crystal  space group  case  theory  remark  result  measured
AsTe  Fm$\bar{3}$m  -  r²SCAN+D3(BJ)  -  density of states within about 0.2 eV of the Fermi level 0.468 states/eV per atom; mean Fermi velocity 16.13 10⁵ m/s  -
Ruddlesden–Popper Sr$_{3}$Ti$_{2}$O$_{7}$  I4/mmm  -  r2SCAN  -  nearest neighbours (Ti–O) 1.95 Å; nearest neighbours (Sr–O) 2.48 Å  -
Th$_{3}$Bi  P4/nmm  -  PET-OMat, on slabs that it relaxed and DFT didn't  -  mean surface energy of the equilibrium shape, from slabs that a learned potential alone relaxed 0.47 J/m²; share of the equilibrium shape on its main form of face, from slabs that a learned potential alone relaxed 54 %; flatness of the equilibrium shape, from slabs that a learned potential alone relaxed 2.32; elongation of the equilibrium shape, from slabs that a learned potential alone relaxed 1; sphericity of the equilibrium shape, from slabs that a learned potential alone relaxed 0.74  -
Li$_{2}$SrSe$_{2}$  P$\bar{3}$m1  neutral Sr self-interstitial, periodic cell with 30 atoms  vdW-DF2  doubtful  net spin moment of the cell 0.000 μB  -
chlorine in an interstitial site at the 4H-SiC(0001)/TiN(111) interface  -  0.76×10¹⁴ atoms/cm²  r2SCAN  an idealized interface; this method failed its lab check on Si and Ge  shift of the electron barrier (doped less clean) -0.31 eV  -
MgNi2F6  P-31m  at 600 K  r²SCAN+U  -  lattice thermal conductivity within one 100 nm grain (a) 4.7 W/(m K); lattice thermal conductivity within one 100 nm grain (b) 4.7 W/(m K); lattice thermal conductivity within one 100 nm grain (c) 3.8 W/(m K)  -
ScTaO4  Cmmm  -  PBEsol  -  mean electronic relative permittivity 5.354; long-wavelength refractive index (mean over directions) 2.314  -
C$_{7}$H$_{6}$ClNO$_{5}$  P$\bar{1}$  -  r²SCAN+rVV10  -  formation energy -0.42 eV per atom  -
Fe$_{2}$PdO$_{5}$  C2/c  at T = 300 K  r²SCAN+U  -  cubic forces at classical thermal displacements percent of harmonic 14; four phonon percent of heat carrying phonons scattering 6; tunnelling percent of conductivity 4  -
Ca$_{2}$Ni$_{6}$AlSi  R$\bar{3}$  -  r2SCAN  -  states at the Fermi level 0.67 per eV per atom  -
HgIBr  Cmc21  -  r²SCAN+rVV10  -  quadrupole coupling size (Br) 317 MHz; highest NQR line (Br) 159 MHz  -
Nb$_{3}$Al$_{3}$C  Fd$\bar{3}$m  -  r2SCAN  -  wavelength (dip in reflectance) 430 nm; reflectance (dip in reflectance) 45 %  -
Zr$_{2}$V$_{3}$Ge$_{4}$  Pnma  -  r2SCAN  -  shear modulus 99.0 GPa; Young's modulus 239 GPa; Poisson ratio 0.21; density 7.25 g/cm³; hydrostatic bulk modulus 136 GPa; universal anisotropy index 0.04  -
C7H10N2O2  P-1  -  r²SCAN+rVV10  -  electron mass (at 18° from the normal to the ab plane) 3.4 m_e; electron mass (at 21° from [1−10]) 8.4 m_e; electron mass (at 19° from [01−1]) 11 m_e  -
BaCu2Au9  I41/amd  -  r2SCAN  -  field gradient Vzz (Ba) 0.38 ×10²¹ V/m²; field gradient's asymmetry (Ba) 0.00; quadrupole coupling size (Ba) 2.16 MHz; highest NQR line (Ba) 1.08 MHz; field gradient Vzz (Cu) 2.66 ×10²¹ V/m²; field gradient's asymmetry (Cu) 0.29  -
GaAlSb$_{2}$  P$\bar{4}$m2  -  r2SCAN  -  band edge's slope at 300 K (conduction edge at a fixed lattice) -0.13 meV/K; band edge's zero point shift (conduction edge at a fixed lattice) -13 meV; band edge's shift at 300 K (conduction edge at a fixed lattice) -44 meV  -
orthorhombic MgSiN2  Pna21  -  r2SCAN  -  highest phonon frequency 1036 cm-1; highest longitudinal phonon frequency at gamma 1036 cm-1; mean phonon frequency 531 cm-1; Debye temperature of the mean phonon frequency 1018 K; widest phonon gap 13 cm-1; zero point energy 98.7 meV/atom  Debye temperature = 900 K (polycrystal, from elastic constants)
Mg$_{2}$Rh$_{4}$AlSn  P4/mmm  -  r2SCAN  -  colour CIELAB (L*) 78; colour CIELAB (a*) -3; colour CIELAB (b*) 5; colour CIELAB (C*) 6  -
Au$_{2}$AgSn$_{4}$  R$\bar{3}$m  pressure: 4.5 GPa  PBEsol  -  volume 22.3 Å³ per atom  -
1212-type TlBa$_{2}$YCu$_{2}$O$_{7}$  -  -  r2SCAN  -  energy above hull 0.0 meV/atom; cohesive energy 4.98 eV/atom; density 7.21 g/cm³; formation energy with spin-orbit coupling -2.059 eV/atom  -
LiAsF$_{6}$  R$\bar{3}$  substitutional Mg on the Li site  r²SCAN with HSE06 band edges  further charges may be stable  unpaired electrons (charge +1) 0.00; unpaired electrons (charge 0) 1  -
Cu$_{2}$Te$_{2}$O$_{5}$Br$_{2}$  P$\bar{4}$  -  r²SCAN+U  -  field gradient Vzz (Cu) -12.5 ×10²¹ V/m²; field gradient's asymmetry (Cu) 0.26; quadrupole coupling size (Cu) 66.8 MHz; highest NQR line (Cu) 33.8 MHz; field gradient Vzz (Te) -45.9 ×10²¹ V/m²; field gradient's asymmetry (Te) 0.47  -
HfNi$_{2}$Zn  P6$_{3}$/mmc  -  r2SCAN  -  electrons per atom (filled shells, Hf 5d) 3.3; band centre from the Fermi level (filled shells, Hf 5d) -2.63 eV; electrons per atom (filled shells, Ni 3d) 8.9; band centre from the Fermi level (filled shells, Ni 3d) -2.09 eV; electrons per atom (filled shells, Zn 3d) 9.9; band centre from the Fermi level (filled shells, Zn 3d) -7.36 eV  -
La$_{4}$AsSe$_{3}$  Pm$\bar{3}$m  -  r²SCAN+rVV10  -  elastic constant (C11) 185 GPa; elastic constant (C12) 20.7 GPa; elastic constant (C44) 23.9 GPa  -
NiCu3  Cmmm  -  r2SCAN  -  interband ε2 (3 eV) 7.9; interband ε2 (5 eV) 5.8  -
Co$_{4}$Ga$_{3}$Ge  P4/mmm  ε_[110] = +1%, uniaxial  PBEsol  -  volume 11.6 Å³ per atom  -
ScIrGa4  Cmcm  -  r2SCAN  -  states at the Fermi level per eV per atom of its element (Sc 3d) 0.52; states at the Fermi level per eV per atom of its element (Ir 5d) 0.32; states at the Fermi level per eV per atom of its element (Ga 4s) 0.037; states at the Fermi level per eV per atom of its element (Ga 4p) 0.19  -
NaCuC$_{2}$  P4/mmm  at T = 300 K  r2SCAN  -  median speed (heat carriers along the worst direction) 1.6 km/s; median lifetime (heat carriers along the worst direction) 9.3 ps  -
VIr$_{2}$Zn$_{2}$  Cmmm  -  r2SCAN  -  calculated band gap 0.00 eV  -
MgNi2Pd8  P-1  -  r2SCAN  -  magnetisation 0.25 T; spin polarisation at Fermi level -51 %  -
LiMgRhH$_{6}$  P$\bar{4}$3m  -  r2SCAN  -  volume 8.0 Å³ per atom  -
Ba$_{7}$Ru$_{2}$O$_{12}$  P2$_{1}$2$_{1}$2  -  r2SCAN  -  shear modulus 33 GPa; Young's modulus 86 GPa  -